rhombohedral Sn3PO4F3 (space group R3, No. 146) | PBEsol | lowest optical phonon at the zone centre (negative if imaginary): 63.84 cm⁻¹ | mean electronic relative permittivity: 3.676 | long-wavelength refractive index (mean over directions): 1.917 | birefringence (extraordinary less ordinary index): 0.000 [lab value: size of the birefringence = 0.027 (at 546 nm, polarizing microscope with Berek compensator)]
monoclinic Cd2K2SeS2 (space group C2/m, No. 12) | r2SCAN+rVV10 shifted to the HSE06 gap | refractive index at 589 nm (at 24° from c): 2.15 | refractive index at 589 nm (along b): 2.26 | refractive index at 589 nm (at 56° from a): 2.46
P4/nmm WO3(001) on an I4/mcm Ba3SiO5(001) substrate | r2SCAN+rVV10 | work of separation: 0.692 J/m² | shortest distance across: 2.78 Å
orthorhombic IrTi (space group Cmmm, No. 65), -1.5% equibiaxial strain in (001) | HSE06 | volume: 14 Å³/atom [lab value: unstrained IrTi (P4/mmm): volume = 14.74 Å³/atom (diffraction)]
orthorhombic barium hydroxide bromide (space group Pnma, No. 62), Br interstitial, optimal growth conditions for forming the defect | r2SCAN with HSE06 band edges | formation energy with Fermi level at valence band top (charge +1): 0.69 eV | formation energy with Fermi level at valence band top (charge 0): 2.72 eV | formation energy with Fermi level at valence band top (charge -1): 4.98 eV
C14H11NO2S (space group P-1) | r2SCAN+rVV10 | energy above hull: 263 meV/atom | cohesive energy: 5.14 eV/atom | density: 1.51 g/cm³
tetragonal SnMg3Se4 (space group I-42m, No. 121), (100) slab, 15.4 Å thick film | HSE06 | calculated smallest direct gap: 0.370 eV
monoclinic Sr2Sb2O2Se3 (space group C2/m, No. 12), Te-on-Sb substitution | r2SCAN with HSE06 band edges (remark: further charges may be stable; By its imaginary polar vibration the perfect crystal would distort at 0 K, and these numbers are for the undistorted form) | zero phonon line (electron capture at charge +1): 0.64 eV | relaxation energy (electron capture at charge +1): 0.52 eV | mean phonon energy (electron capture at charge +1): 12 meV | lower bound on the Huang Rhys factor (electron capture at charge +1): 43.4 | classical barrier to nonradiative capture (electron capture at charge +1): 0.01 eV
rhombohedral Ag3CeI8 (space group R-3m, No. 166) | r2SCAN+rVV10 | field gradient Vzz (Ag): -2.84 ×10²¹ V/m² | field gradient's asymmetry (Ag): 0.06
Sr2CrNbO6 (space group C2/m), spins alternating (010) planes | r2SCAN (remark: doubtful: it includes the strain energy of another functional's geometry) | energy relative to the ferromagnetic start: -19.39 meV per Cr atom
rhombohedral Co8NbY3 (space group R3m, No. 160) | r2SCAN + spin-orbit coupling | bound on the energy product: 48 kJ/m³ | spin magnetisation: 0.50 T
tetragonal zinc diarsenide (space group P4_32_12, No. 96) | r2SCAN | hole mass (in the ab plane): 0.69 m_e | hole mass (along c): 0.34 m_e [lab value: ZnAs2 (monoclinic, P21/c): hole mass = 2.45 m_e]
cubic CaSrBa2 (space group F-43m, No. 216) | PBEsol (remark: doubtful) | mean Fermi velocity: 2.055 10⁵ m/s
trigonal AlGaN2 (space group P3m1, No. 156), Mg-on-Al substitution, optimal growth conditions for forming the defect | r2SCAN with HSE06 band edges (remark: further charges may be stable) | formation energy with Fermi level at valence band top (charge 0): 2.03 eV | formation energy with Fermi level at valence band top (charge -1): 2.68 eV
nalipoite (Li2NaPO4) | r2SCAN | rms displacement along one axis at 0 K (Na): 0.068 Å | rms displacement along one axis at 0 K (Li): 0.080 Å | rms displacement along one axis at 0 K (P): 0.041 Å | rms displacement along one axis at 0 K (O): 0.059 Å
Fm-3m BaS(100) on P-4m2 HgCdTe2(001) [zincblende (100)] | r2SCAN+rVV10 | work of separation: 0.469 J/m² | shortest distance across: 2.71 Å | interface dipole: -1.20 eV
monoclinic Na3IBr6 (space group P2_1/c, No. 14) | r2SCAN+rVV10 | mean Bader charge (Na): 0.89 e | mean Bader charge (I): 0.80 e | mean Bader charge (Br): -0.58 e
tetragonal Nb2Ra3S7 (space group I4/mmm, No. 139) | r2SCAN+rVV10 | states at the Fermi level: 0.23 per eV per atom
tetragonal Zn2NiCo (space group P4/mmm, No. 123) | HSE06 | lowest optical phonon at the zone centre (negative if imaginary): 147.8 cm⁻¹
tetragonal carbon dioxide (space group P4_2/mnm, No. 136), at a pressure of 4 GPa | LDA | volume: 10 Å³/atom [lab value: CO2 (Pa-3) at ambient pressure: volume = 14.82 Å³/atom (150 K, diffraction)]
cubic CuFeHf2 (space group Fm-3m, No. 225) | r2SCAN + spin-orbit coupling | orbital moments (spins along a, Hf): -0.028 μB | orbital moments (spins along a, Fe): 0.026 μB | orbital moments (spins along a, Cu): 0.007 μB
β-gallium sesquiselenide, Zn-on-Ga substitution, lattice site 4a (0 0.09 0), growth environment most favourable for its incorporation | r2SCAN with HSE06 band edges (remark: further charges may be stable) | formation energy with Fermi level in mid gap: 0.26 eV
glassy SiCNH (atomic ratio Si:C:N:H = 14:62:16:8, 2.370 g/cm3) | r2SCAN+rVV10 (remark: a learned potential made the glass; this method failed its lab check; its conductivities tend to be low) | Allen-Feldman thermal conductivity (600 K): 1.65 W/(m K)
hexagonal Al3CuCa3Ge2 (space group P-62m, No. 189) | r2SCAN | elastic constant (C11): 123 GPa | elastic constant (C12): 34.5 GPa | elastic constant (C13): 33.1 GPa | elastic constant (C33): 140 GPa | elastic constant (C44): 66.5 GPa